Formula; Space group; System; Theory; Remark; Result; observed
Ca1 N2 Si1; I-42d; -; PET-OMat-S+D3(BJ) (machine-learned potential); -; formation energy from the elements -1.44 eV/atom; -
Y5Pt3; C2/c; -; r2SCAN meta-GGA; -; formation energy from the elements -1.05 eV/atom; -
YNbO4; I41/amd; -; r2SCAN meta-GGA; -; calculated electronic band gap 4.61 eV; YNbO4 (C2/c): optical gap 4.4 eV (at an unstated temperature, from Tauc plots of transmittance, on a single crystal)
K6Be8O11; P-1; -; r2SCAN meta-GGA; -; "average Bader volume per K atom 19.0 Å^3; average Bader volume per Be atom 1.5 Å^3; average Bader volume per O atom 17.0 Å^3"; -
Be4 O3 S1; Amm2; -; GGA-PBEsol; -; atomic volume 8.8 A^3/atom; -
Au1 S1; C2/c; -; r2SCAN meta-GGA; -; D(EF) 0.27 per eV per atom; -
Rh2 Sr1 Zn3; P6/mmm; -; r2SCAN meta-GGA; -; "optical absorption per unit volume of a small spherical particle in water between 400 and 700 nm 16 μm²/μm³; optical absorption per unit volume of a small spherical particle in water between 700 and 1350 nm 5.9 μm²/μm³"; -
CrWN2; Cm; -2.25% biaxial strain in the (001) plane; DFT-LDA; -; calculated electronic band gap 0.00 eV; -
Fr2Cd2Te2S; C2/m; -; r2SCAN+rVV10; -; atomic volume 38.0 A^3/atom; -
Bi1 Pd1 S1; P213; -; r2SCAN meta-GGA; -; "modulus of rigidity 32.7 GPa; Young's modulus 87.6 GPa; Poisson's ratio ν 0.34; ρ 9.03 g/cc; bulk modulus under hydrostatic loading 91.1 GPa; universal anisotropy 0.14"; -
Cu1 Ga5 S8; P-42m; negative charge carriers (e⁻); r2SCAN+SOC; -; "Seebeck coefficient at 300 K and a carrier concentration of 1e+18 cm⁻³ -312 μV/K; Seebeck coefficient at 300 K and a carrier concentration of 1e+19 cm⁻³ -136 μV/K; Seebeck coefficient at 300 K and a carrier concentration of 1e+20 cm⁻³ -66 μV/K"; -
wurtzite GaAs; -; negative charge carriers (e⁻); HSE06+SOC; -; "Seebeck coefficient at 300 K and a carrier concentration of 1e+18 cm⁻³ -219 μV/K; Seebeck coefficient at 300 K and a carrier concentration of 1e+19 cm⁻³ -118 μV/K; Seebeck coefficient at 300 K and a carrier concentration of 1e+20 cm⁻³ -68 μV/K"; -
C20H15AuN2Sn; C2/c; -; r2SCAN+rVV10; -; stiffness coefficient c46 0.8 GPa; -
Ba1 C4 O4; I4/mcm; -; r2SCAN meta-GGA; -; "u_rms of Ba along c at 298 K 0.100 angstrom; u_rms,⊥c(Ba, 298 K) 0.110 angstrom; u_rms of C along c at 298 K 0.094 angstrom; u_rms,⊥c(C, 298 K) 0.116 angstrom; u_rms of O along c at 298 K 0.117 angstrom; u_rms,⊥c(O, 298 K) 0.137 angstrom"; -
Br6 Pb1 Pu1; C2/m; -; HSE06 hybrid DFT; -; calculated Eg^dir 1.56 eV; -
Ca4Y3ScTe8; R-3m; -; HSE06 hybrid DFT; -; calculated electronic band gap 0.00 eV; -
P1 Ru1 Sc1; P-62m; -; r2SCAN+SOC; The undoped crystal's own electrons and holes change the coefficient by 10 μV/K or more up to 10²¹ per cm³ at 300 K, up to 10²¹ at 600 K and up to 10²¹ at 900 K, and the second set's often at heavier doping and lower temperature too. Those values, of which some even have their sign reversed, hang on the overlap, and on giving electrons and holes the same relaxation time. r2SCAN can close a real gap. HSE06 gives these bands no gap; "undoped a-axis Seebeck coefficient at 300 K -2 μV/K; undoped a-axis Seebeck coefficient at 600 K -5 μV/K; undoped a-axis Seebeck coefficient at 900 K -8 μV/K; Seebeck coefficient along c at zero doping and T = 300 K -1 μV/K; Seebeck coefficient along c at zero doping and T = 600 K -1 μV/K; Seebeck coefficient along c at zero doping and T = 900 K 0 μV/K"; -
Au6 Cs1 Fr1 Se4; C2/m; (010)-plane biaxial strain: +0.8%; HSE06 hybrid DFT; -; "maximum first-shell bond length around selenium 2.447 angstrom; perpendicular strain ε⊥ along the (010) normal -1.123 %"; -
Bi2 Ca1 O6 Pd1; R3; -; r2SCAN meta-GGA; -; "average Bader volume per Ca atom 11.0 Å^3; average Bader volume per Bi atom 19.2 Å^3; average Bader volume per Pd atom 11.2 Å^3; average Bader volume per O atom 13.3 Å^3"; -
Mg3 Sb1; Pm-3m; -; r2SCAN meta-GGA; -; "5s-projected local density of states at the Fermi level per eV per antimony atom 0.067; 5p-projected local density of states at the Fermi level per eV per antimony atom 0.16"; -
Ag5 Cu1 Sn2; Fmm2; -; vdW-DF; -; electronic density of states near the Fermi level (within about 0.4 eV) 0.268 states/eV per atom; -
Co3 Ga2 Ge1; Cmmm; -; r2SCAN meta-GGA; -; "modulus of rigidity 79.0 GPa; Young's modulus 208 GPa; Poisson's ratio ν 0.31; ρ 9.20 g/cc; bulk modulus under hydrostatic loading 186 GPa; universal anisotropy 0.21"; -
Al4SnSe7; Pc; Al on Sn's site; r2SCAN+rVV10 with HSE06 band edges; -; emission bandwidth at 300 K for hole capture by a center of charge -1 0.56 eV; -
N4 Pu1 Sr3; Fmm2; -; r2SCAN meta-GGA; -; saturation magnetic polarisation Js 0.17 T; -